Computed values

With DFT (r2SCAN), we obtain for Mg3IrPd2Sn3 (P-62m, No. 189) an electrons per atom (filled shells, Ir 5d) of 8.5, a band centre from the Fermi level (filled shells, Ir 5d) of -2.59 eV, an electrons per atom (filled shells, Pd 4d) of 9.5, a band centre from the Fermi level (filled shells, Pd 4d) of -3.45 eV, an electrons per atom (filled shells, Sn 5s) of 1.6 and a band centre from the Fermi level (filled shells, Sn 5s) of -7.63 eV.

Calculations on the B2 ScIr(1 1 0) surface (11.3 Å film) with hybrid DFT (HSE06) yield a computed band gap of 0.00 eV.

With r²SCAN + SOC, we obtain for holes in LaB3O6 (C2/c) a highest power factor over relaxation time (300 K) of 18 ×10¹⁰ W/(m K² s), a highest power factor over relaxation time (600 K) of 27 ×10¹⁰ W/(m K² s) and a highest power factor over relaxation time (900 K) of 31 ×10¹⁰ W/(m K² s).

With r²SCAN+rVV10, we obtain for Sr4SnTe5 (P-3m1, No. 164) an energy of formation of -1.65 eV per atom.

Calculations on MgHg3S4 (P-43m, No. 215) with DFT (PBEsol) yield a mean electron mass of 0.05 electron masses.

Calculations on Tl2YAcS4 (P2/m, No. 10) with r²SCAN+rVV10 shifted to the HSE06 gap yield a refractive index at long wavelengths of 2.52, an electronic permittivity of 6.33, a refractive index at 589 nm of 2.69, a birefringence at long wavelengths of 0.044, a birefringence at 589 nm of 0.060 and an onset of direct absorption at 1 per μm of 3.17 eV.

With DFT (r2SCAN), we obtain for Zr2IrSi2 (P4/mbm, No. 127) a plasma frequency of 2.28 eV, a rms Fermi velocity of 2.71 ×10⁵ m/s, a resistivity times mean free path of 28.0 ×10⁻¹⁶ Ω m², a lowest plasma frequency of 1.72 eV, a highest plasma frequency of 3.12 eV and a resistivity times mean free path along best axis of 16.4 ×10⁻¹⁶ Ω m².

Calculations on MgZnSe2 (R-3m, No. 166) with DFT (PBEsol) yield a mean electron mass of 0.22 electron masses.

With DFT (PBEsol), we obtain for Sr2Rh5Sb4 (Fmmm, No. 69) a density of states within about 0.4 eV of the Fermi level of 0.544 states/eV per atom.

Calculations on C22H24CuN6O10 (P-1) with r²SCAN+rVV10 yield a hole mass (at 7° from b) of 16 m_e.

Calculations on an erbium dopant on a gallium site (Er(Ga)) in zinc-blende GaSb (F-43m, No. 216) (in the growth that favours it most) with r²SCAN+rVV10 with HSE06 band edges yield a formation energy with Fermi level at valence band top (charge +2) of 2.75 eV, a formation energy with Fermi level at valence band top (charge 0) of 2.22 eV, a formation energy with Fermi level at valence band top (charge -1) of 3.29 eV and a formation energy with Fermi level at valence band top (charge -2) of 4.50 eV.

Calculations on the Pt2Te3 (0001) (R-3m)/In4Sn3O12 (001) (P-1) interface with r²SCAN+rVV10 yield a shortest distance across of 2.79 Å and an interface dipole of -0.60 eV.

With r²SCAN+U, we obtain for NaTiF4 (Pbcn) a volume of 13.2 Å³ per atom. Experiment gives it a volume of 13.21 Å³/atom (diffraction).

Calculations on an oxygen vacancy (V(O)) in Sn(IO3)4 (P-1, No. 2) (site 2i at 0.27 0.14 0.55, in equilibrium with the phases into which the crystal would decompose) with r²SCAN+rVV10 with HSE06 band edges (remark: further charges may be stable) yield a formation energy with Fermi level at valence band top (charge +2) of -1.74 eV, a formation energy with Fermi level at valence band top (charge +1) of 0.17 eV and a formation energy with Fermi level at valence band top (charge 0) of 1.77 eV.

Calculations on TlMnAlF6 (Imma, No. 74) with r²SCAN+U yield a nearest neighbours (Al–F) of 1.79 Å, a nearest neighbours (Mn–F) of 2.09 Å and a nearest neighbours (Tl–F) of 2.72 Å.

Calculations on In2BP3O12 (P6_3/m, No. 176) with DFT (r2SCAN) yield a rms displacement at 298 K (O, c) of 0.117 Å and a rms displacement at 298 K (O, perpendicular to c) of 0.098 Å.